Simulation summary

K2MoF6 (C2/m) | r2SCAN+U | V/N 19 A^3/atom
RbReO3 (Pm-3m) | r²SCAN | V/N 12 A^3/atom
TiNb$_2$CN$_2$ (P$\bar{6}$m2, No. 187) | SevenNet-l3i5 (machine-learned potential) | V/N 11 A^3/atom
alpha-Bi | PBE | V/N 37 A^3/atom [experiment: volume 35.39 Å³/atom (diffraction)]
body-centered cubic Li | AM05 | V/N 20 A^3/atom [experiment: volume 21.05 Å³/atom (20 K, diffraction)]
cubic BAs (F$\bar{4}$3m, No. 216), -1.2% biaxial strain parallel to (111) | PET-OMAD-S (machine-learned potential) | V/N 13 A^3/atom [experiment: unstrained BAs (F-43m): volume 13.63 Å³/atom (diffraction)]
LiCeBi2 (P4/nmm) | r²SCAN | V/N 28 A^3/atom
orthorhombic PdAgCs₂I₅ (#38) | r2SCAN+rVV10 | V/N 41 A^3/atom
Ag$_2$TcI$_6$ (R$\bar{3}$, No. 148) | r2SCAN+rVV10 | V/N 33 A^3/atom
ThN$_6$ (P6$_3$/m, No. 176) | r²SCAN | V/N 18 A^3/atom
Cs$_4$AsI (P4/mmm, No. 123) | r2SCAN+rVV10 | V/N 56 A^3/atom
Sc$_7$InN$_8$ (P2/m, No. 10) | PET-OMat-S (machine-learned potential) | V/N 12 A^3/atom
SrSiF$_6$ (R$\bar{3}$m, No. 166) | PBE | V/N 12 A^3/atom
BaNiBN (P4/nmm) | PBE | V/N 15 A^3/atom
NbTi$_5$O$_{12}$ (C2/m, No. 12), -2.4% biaxial strain parallel to (001) | PBEsol | V/N 10 A^3/atom
Cs$_2$LiYCl$_6$ (P$\bar{3}$m1, No. 164) | r2SCAN+rVV10 | V/N 29 A^3/atom [experiment: Cs2LiYCl6 (Fm-3m): volume 28.82 Å³/atom (diffraction)]
CsB(OH)$_4$·2H$_2$O (Cc, No. 9) | r²SCAN | V/N 10 A^3/atom
Zr$_2$Ni$_2$AlSb (P$\bar{4}$m2, No. 115) | PBE | V/N 18 A^3/atom
Al (Fm-3m), +0.75% biaxial strain in the (001) plane | EAM (force field) | V/N 17 A^3/atom [experiment: unstrained Al (Fm-3m): volume 16.41 Å³/atom (diffraction)]
SrSbSeF (P2$_1$/m, No. 11) | r2SCAN+rVV10 | V/N 24 A^3/atom
Li3NbS4 (P-43m) | r²SCAN | V/N 28 A^3/atom
TcF$_4$ (Cmce, No. 64) | r²SCAN | V/N 13 A^3/atom
B2 SbIn | PBEsol | V/N 26 A^3/atom [experiment: SbIn (F-43m): volume 33.98 Å³/atom (diffraction)]
Na2Te (Fm-3m), at 6 GPa | AM05 | V/N 27 A^3/atom [experiment: Na2Te (Fm-3m) at ambient pressure: volume 32.60 Å³/atom (diffraction)]
Ca2Ir (I4/mcm) | r2SCAN+rVV10 | V/N 25 A^3/atom
Cs2TeBr6 (P-3m1) | r2SCAN+rVV10 | V/N 36 A^3/atom [experiment: Cs2TeBr6 (Fm-3m): volume 35.85 Å³/atom (diffraction)]
Zr$_8$CN$_7$ (C2/m, No. 12), under uniaxial strain of +1.2% in the [100] direction | PET-MAD-S 1.6 (machine-learned potential) | V/N 12 A^3/atom
Li$_2$Ti$_3$O$_6$ (C2, No. 5) | r²SCAN | V/N 9 A^3/atom
TlCl (Fm$\bar{3}$m, No. 225) | r²SCAN | V/N 33 A^3/atom [experiment: TlCl (Pm-3m): volume 29.68 Å³/atom (diffraction)]
ZrPtGe (F-43m), at 3 GPa | SCAN | V/N 19 A^3/atom [experiment: ZrPtGe (Pnma) at ambient pressure: volume 16.91 Å³/atom (295 K, diffraction)]
Ba$_2$MgMoO$_6$ (R$\bar{3}$m, No. 166) | r²SCAN | V/N 14 A^3/atom
Cs$_2$TiF$_6$ (P$\bar{3}$m1, No. 164) | PBE | V/N 20 A^3/atom [experiment: volume 18.59 Å³/atom (295 K, diffraction)]